| crystal | space group | experiment | theory | result |
|---|---|---|---|---|
| N3WY | No. 40 | - | r2SCAN meta-GGA | powder d_eff 11.3 pm/V; maximum SHG coefficient d for parallel pump and harmonic polarizations 17.1 pm/V; Miller δ 0.060 pm/V |
| Ge3N4 (trigermanium tetranitride) | No. 220 | Ge3N4 (Fd-3m): refractive index = 2.4 (Brillouin scattering combined with laser ultrasonics) | r2SCAN meta-GGA | powder d_eff 5.98 pm/V; maximum SHG coefficient d for parallel pump and harmonic polarizations 8.17 pm/V; refractive index (RI) 2.303; Miller δ 0.075 pm/V |
| BiScO3 | C2/c | - | r2SCAN meta-GGA | powder d_eff 0.00 pm/V; maximum SHG coefficient d for parallel pump and harmonic polarizations 0.00 pm/V |
| AsBaMgSbSr | No. 36 | - | r2SCAN meta-GGA | powder d_eff 9.51 pm/V; maximum SHG coefficient d for parallel pump and harmonic polarizations 11.3 pm/V; Miller δ 0.023 pm/V |
| inverse spinel magnesium gallium oxide | No. 91 | - | r2SCAN meta-GGA | powder d_eff 0.00 pm/V; maximum SHG coefficient d for parallel pump and harmonic polarizations 0.00 pm/V |
| CaO12S3Zr | No. 161 | - | r2SCAN meta-GGA | powder d_eff 0.88 pm/V; maximum SHG coefficient d for parallel pump and harmonic polarizations 1.31 pm/V; Miller δ 0.275 pm/V |
| AsGaOSr | No. 186 | - | r2SCAN meta-GGA | powder d_eff 5.19 pm/V; maximum SHG coefficient d for parallel pump and harmonic polarizations 6.69 pm/V; Miller δ 0.024 pm/V |
| AsBrHg3S4 | No. 186 | - | r2SCAN meta-GGA | powder d_eff 4.68 pm/V; maximum SHG coefficient d for parallel pump and harmonic polarizations 5.64 pm/V; Miller δ 0.027 pm/V |
| Cs2S2O6 (caesium dithionate) | No. 186 | - | r2SCAN meta-GGA | powder d_eff 0.20 pm/V; maximum SHG coefficient d for parallel pump and harmonic polarizations 0.23 pm/V; Miller δ 0.082 pm/V |
| AgS8Sc5 | No. 216 | - | r2SCAN meta-GGA | powder d_eff 12.8 pm/V; maximum SHG coefficient d for parallel pump and harmonic polarizations 17.4 pm/V; refractive index (RI) 2.573; Miller δ 0.072 pm/V |